Calculated properties

formula, symmetry, theory, energy of formation [eV/atom], expt.
monoclinic I2O5, "P2_1/c, No. 14", r²SCAN, -0.22, formation enthalpy = -158.1 kJ/mol